DFT results

At the r2SCAN+U level, CoCu2K3F9 [P4/mmm] shows a maximum sphere-projected spin moment of 2.62 μB.

According to r2SCAN+rVV10, mackinawite (FeS) [P4/nmm] has a maximum sphere-projected spin moment of 2.93 μB. Experiment gives FeS (P-62c) an ordered moment of 3.21 μB (for Fe).